| Compound | Space group | Functional | Remark | Result | expt. |
|---|---|---|---|---|---|
| orthorhombic GeS(100) with an orthorhombic Te2SO7(110) overlayer | - | r2SCAN+rVV10 | - | ideal work of separation (W_sep) 0.33 J m⁻²; shortest nearest-neighbour distance across the interface 2.14 Å; interfacial dipole shift 0.56 eV | - |
| rutile MgF2 | P42/mnm | PBE+D3 | - | maximum phonon frequency at Γ with the non-analytical term correction 601 cm⁻¹ | - |
| FeBr2 (ferrous bromide) | P-3m1 | HSE06+D3 | D3 may have made this false | ΔEf -1.0 eV/atom | formation enthalpy -245.7 kJ/mol (298.15 K, critical evaluation of calorimetric measurements) |
| In1 S2 Sc1 | P63/mmc | hybrid DFT (HSE06) | - | calculated smallest direct gap 2.21 eV | - |